At the AMSET without the carriers' screening of phonons (r²SCAN's bands fitted to HSE06's, with spin-orbit coupling) level, rhombohedral CdInSbTe [No. 160] shows a ratio of POP to total scattering rate for holes in the pristine crystal at T = 600 K of 91 %, a best-to-worst-axis S²σ ratio at 600 K from AMSET, at the hole concentration that maximises the best-axis S²σ of 1.5, a maximum p-type power factor along the best axis at 600 K from AMSET of 18.2 μW/(cm K²), an AMSET-predicted p-type electrical conductivity at a carrier density of 10¹⁹ cm⁻³ and T = 600 K of 103 S/cm and an AMSET-calculated mobility at 600 K for a hole concentration of 10¹⁹ cm⁻³ of 64 cm²/(V s).

At the r²SCAN+rVV10 level, C10H8O6Zn [C2/c] shows a convex hull distance ΔE_hull of 234 meV per atom, a cohesive energy of 5.09 eV/atom and a volumetric mass density of 1.92 g/cm³.

According to TASK, orthorhombic CsNbB2O6 [No. 31] (using the r²SCAN-relaxed structure) has a calculated minimum direct band gap of 4.52 eV.

According to r²SCANh, BiCu3S3 [P212121] has a calculated minimum direct band gap of 1.78 eV. In the lab, BiCu3S3 (P212121) shows a smallest direct gap of 1.18 eV (film, 80 K, optical absorption onset).

At the r²SCAN level, monoclinic Cu2F5 [No. 15] shows a V/N of 11.1 Å^3/atom.

At the r²SCAN+rVV10 with HSE06 band edges level, substitutional aluminum on the magnesium site in orthorhombic MgZnSe2 [No. 33] shows a transition level ε(1+/0) measured from the VBM of 3.08 eV and a transition level ε(1+/0) measured down from the CBM of 0.04 eV.

According to r²SCAN, monoclinic CaMg2F6 [No. 12] has an aa component of the lattice thermal conductivity tensor at 300 K (BTE with r2SCAN force constants) of 4.41 W m⁻¹ K⁻¹, a b-axis κl at T = 300 K obtained by solving the BTE with the r²SCAN functional of 6.56 W m⁻¹ K⁻¹, a κL along c at 300 K (r2SCAN-BTE) of 4.27 W m⁻¹ K⁻¹, a Λ50 at 300 K (phonon BTE, r2SCAN) of 16.7 nm, a mean κ_lat at 300 K with no phonon–isotope scattering (r2SCAN phonon BTE) of 5.22 W m⁻¹ K⁻¹ and a Γ_4ph/Γ_total of heat-carrying phonons at 300 K (r2SCAN, BTE) of 13.0 %.

According to HSE06 with spin–orbit coupling, holes in monoclinic YGeF7 [No. 4] (remark: The holes are so heavy that they may hop rather than move in bands, which the calculation assumes) has a maximum power factor per unit relaxation time (PF/τ) at 300 K of 3.5 ×10¹⁰ W/(m K² s), a maximum power factor per unit relaxation time (PF/τ) at 600 K of 3.3 ×10¹⁰ W/(m K² s) and a maximum power factor per unit relaxation time (PF/τ) at 900 K of 3.7 ×10¹⁰ W/(m K² s).

At the r²SCAN+U level, Sr3Fe2IrO9 [P-3m1] shows a pressure coefficient of the band gap dE_g/dP of -7.6 meV/GPa, a calculated dE_g/d ln V of 1.20 eV, a calculated change in the smallest direct energy gap per unit volumetric strain of 0.93 eV, a logarithmic volume derivative of the magnetic moment of 0.05 and a bulk modulus of 157 GPa.

According to r²SCAN, bcc indium has a volumetric mass density of 7.136 g/cm³, a mean nearest-neighbour distance of 3.262 angstrom, an a of 3.767 angstrom and an average nearest-neighbor distance at the 8-coordinate In site of 3.262 angstrom. Experimentally, In (A6, tetragonal, I4/mmm) has a density of 7.28 g/cm³ (x-ray).

At the r²SCAN level, CaPt2Ga5 [Immm] shows a DOS at the Fermi level (SOC included) of 0.26 per eV per atom.

At the PBEsol+SOC level, ScHgZnAl [F-43m] (remark: without LO-TO splitting) shows a maximum zone-center phonon frequency (no LO-TO splitting) of 198 cm-1.

According to r²SCAN, Ba3In4Sn2 [C2/m] has a calculated band-gap energy (incl. SOC) of 0.00 eV.

At the r²SCAN level, tetragonal RhIn3 [No. 136] shows a ΔSC of 0.028 meV, a London penetration depth λL of 91 nm, a coherence length of 2900 nm, a renormalized Sommerfeld coefficient γ0(1 + λep) of 2.5 mJ/(K² mol of formula units), a N_↑(EF) + N_↓(EF) of 0.19 per eV per atom and a plasma frequency of 2.6 eV.

At the r²SCAN+rVV10 level, KAlPo2 [I4/mcm] shows a convex hull distance ΔE_hull of 0.0 meV per atom, a cohesive energy of 3.11 eV/atom, a volumetric mass density of 5.90 g/cm³ and a formation enthalpy with spin-orbit coupling of -0.618 eV/atom.

According to r²SCAN+U+rVV10, trigonal PbInVCl6 [No. 149] has a number of electrons in occupied 3d states per V atom of 3.4, a centre of gravity of the occupied V 3d states with respect to the top of the valence band of -2.47 eV, a number of electrons in occupied 3p states per Cl atom of 5.4 and a centre of gravity of the occupied Cl 3p states with respect to the top of the valence band of -3.05 eV.

At the r²SCAN with spin–orbit coupling level, tetragonal Sr2PtTiO6 [No. 87] (remark: The undoped crystal's own electrons and holes change the coefficient by 10 μV/K or more up to 10¹⁸ per cm³ at 900 K, and the second set's often at heavier doping and lower temperature too. Those values hang on the gap, and on giving electrons and holes the same relaxation time. r2SCAN usually makes a gap too narrow. HSE06 gives these bands a gap of 2.48 eV) shows a σa/τ (undoped, 600 K) of 0.00015 ×10¹⁸ per Ω m s, a σa/τ (undoped, 900 K) of 0.015 ×10¹⁸ per Ω m s, an intrinsic c-axis conductivity per unit relaxation time (σc/τ) at T = 600 K of 4.1e-05 ×10¹⁸ per Ω m s and an intrinsic c-axis conductivity per unit relaxation time (σc/τ) at T = 900 K of 0.0065 ×10¹⁸ per Ω m s.

According to r²SCAN with spin–orbit coupling, monoclinic LaY2N3 [No. 12] (remark: The undoped crystal's own electrons and holes change the coefficient by 10 μV/K or more up to 10¹⁸ per cm³ at 600 K and up to 10¹⁹ at 900 K, and the second set's often at heavier doping and lower temperature too. Those values, of which some even have their sign reversed, hang on the gap, and on giving electrons and holes the same relaxation time. r2SCAN usually makes a gap too narrow. HSE06 gives these bands a gap of 1.04 eV) has an intrinsic thermopower along the third most conductive direction at 300 K of -243 μV K⁻¹, an intrinsic thermopower along the third most conductive direction at 600 K of -290 μV K⁻¹ and an intrinsic thermopower along the third most conductive direction at 900 K of -219 μV K⁻¹.

At the r²SCAN level, tetragonal Ba2LaF8 [No. 139] shows a principal EFG component Vzz at the Ba site of 2.66 ×10²¹ V/m², a (Vxx − Vyy)/Vzz at the Ba site of 0.55, an absolute value of eQV_zz/h at the barium nucleus of 15.2 MHz, a highest-frequency Ba NQR line of 7.95 MHz, a principal EFG component Vzz at the La site of 4.77 ×10²¹ V/m² and a (Vxx − Vyy)/Vzz at the La site of 0.32.

At the GGA-PBEsol level, orthorhombic GeSSe [No. 24] shows an enthalpy of formation of -0.28 eV/atom.

According to r²SCAN, tetragonal Ti3Rh2Pt [No. 123] has a logarithmic volume derivative of the magnetic moment of 1.23 and a bulk modulus of 194 GPa.

According to HISS, cubic HfZn3 [No. 221] has a calculated band gap of 0.00 eV.

According to r²SCAN+rVV10, NaCl-type cesium hydride has a phonon contribution to the Helmholtz free energy (T = 50 K) of 53 meV per atom, a phonon contribution to the Helmholtz free energy (T = 100 K) of 45 meV per atom, a phonon contribution to the Helmholtz free energy (T = 200 K) of 19 meV per atom, a phonon contribution to the Helmholtz free energy (T = 298 K) of -14 meV per atom, a phonon contribution to the Helmholtz free energy (T = 600 K) of -152 meV per atom and a phonon contribution to the Helmholtz free energy (T = 1000 K) of -392 meV per atom.

According to r²SCAN+U+rVV10, monoclinic Cs3TlFe2Cl8 [No. 5] has an electron DOS effective mass of 5.7 m_0, a conduction-band effective DOS at 300 K of 3.4e+20 cm^-3, a spacing of the two lowest conduction bands in the spin channel of the CBM of 0.08 eV, a mh of 40 m_0, a density of states effective mass of holes of 16 m_0 and an effective density of states for holes at T = 300 K of 1.6e+21 cm^-3.

According to r²SCAN with spin–orbit coupling, holes in orthorhombic SrErCuS3 [No. 63] has a largest ratio of power factor to scattering time at 300 K with a thermopower of at least 100 μV/K in magnitude of 9.3 ×10¹⁰ W/(m K² s).

According to r²SCAN with HSE06 band edges, a strontium-site vacancy in orthorhombic Sr2LaGaO5 [No. 69] (8f (0.25, 0.25, 0.25)) (remark: further charges may be stable) has a number of unpaired electrons in the +2 charge state of 0.00, a number of unpaired electrons in the -1 charge state of 1 and a number of unpaired electrons in the -2 charge state of 0.00.

At the r²SCAN level, orthorhombic lanthanum selenite [No. 62] shows a bulk elastic modulus of 62 GPa.

According to r²SCAN+rVV10, tetragonal Ba2Pd4Bi3Sb [No. 115] has a reflectance (λ = 450 nm) of 35 %, a reflectance (λ = 550 nm) of 37 %, a reflectance (λ = 633 nm) of 54 % and a reflectance (λ = 650 nm) of 54 %.

According to r²SCAN+rVV10 with HSE06 band edges, substitutional lithium on the strontium site in orthorhombic Sr3TeS2 [No. 71] (Wyck. 2a, frac. coords. 0 0 0) (remark: further charges may be stable) has a number of unpaired electrons in the 0 charge state of 1 and a number of unpaired electrons in the -1 charge state of 0.00.

According to r²SCAN shifted to the HSE06 gap, PmPuO4 [R-3m] has an index of refraction at 589 nm for light polarized perpendicular to the c-axis of 2.45 and a refractive index n in the crystallographic c direction at λ = 589 nm of 2.48.

According to r²SCAN+U, hexagonal ferric selenite [No. 176] has a bulk elastic modulus of 31 GPa.

At the v2-sregTM level, FePtGa2 [P4/mmm] (on the lattice of FeNiGa2) shows an average DOS within approximately ±0.2 eV of the Fermi level of 0.304 states/eV per atom, an average band velocity magnitude at EF of 4.125 10⁵ m/s and a highest spin moment of any atom of 0.001 μ_B.